Simulation summary

| formula | symmetry | system | functional | theoretical E$_{gap}$ [eV] | expt. |
|---|---|---|---|---|---|
| K$_{2}$LiScI$_{6}$ | I4/m | - | r2SCAN50 | 6.25 | - |
| CaNbNO2 | I4/mcm | - | HSE06 | 1.65 | CaNbNO2 (alloy, Pnma): band gap = 2.1 eV (optical absorption edge) |
| Ra$_{2}$CaO$_{3}$ | P$\bar{3}$m1 | - | r2SCAN | 2.55 | - |
| CrIr$_{3}$ | Pm$\bar{3}$m | (111) facet, thickness t = 6.5 Å | BLYP | 0.00 | - |
| Na2PuHfS4 | P2/m | - | HSE06 | 0.00 | - |
| PbCd4Se5 | I-4 | - | HSE06 | 2.17 | - |
| carlinite (Tl$_{2}$S) | - | - | HSE06 | 1.35 | band gap = 1.12 eV (anti-CdI2-type superstructure, optical absorption) |
| CaIn2Te4 | I-4 | - | HSE06 | 2.24 | - |
| MoNbV$_{2}$C$_{3}$ | R3m | - | HSE12s | 0.00 | - |
| SiGeO4 | Cmmm | - | SCAN | 3.78 | - |
| PbMgI$_{4}$ | C2/m | - | HSE06 | 3.24 | - |
| LaPt$_{2}$Zn$_{2}$ | I4/mmm | - | PBEsol+SOC | 0.00 | - |